bixbyite Y2O3 by r²SCAN -> elastic tensor component C11 223 GPa, elastic tensor component C12 112 GPa, elastic tensor component C44 74.6 GPa [measured: C11 = 233 GPa (cubic, single crystal, 298 K), C12 = 112.4 GPa (single crystal, 295 K, Brillouin spectroscopy), C44 = 74.6 GPa (cubic)]
DyNi4As2 in P42/mnm by Meep, on r2SCAN -> contrast for dense lines and spaces on the mask 97.3 %, two-pitch best-focus delta of the mask 5.5 nm
Cd2Sn2GeTe3SeS in P3m1 by r2SCANh -> atomic volume 29.7 Å³ per atom
Eu in Im-3m by HSEsol (remark: in the listed cell's axes, as a mean over any domains of the calculated Cmme structure) -> elastic constant C11 19.3 GPa, elastic constant C12 10.2 GPa, elastic constant C13 10.2 GPa, elastic constant C33 19.3 GPa, elastic constant C44 16.6 GPa, elastic constant C66 16.6 GPa